Calculated properties

bct elemental silicon (space group I4/mmm) (at 4 GPa) was studied in r²SCAN, where its volume equals 20.4 Å³ per atom. As measured, Si (Fd-3m) at ambient pressure has a volume of 20.02 Å³/atom (diffraction). Within PBEsol, AsBi3Ga4 (space group I-42m) is found to have a volume of 29.2 Å³ per atom.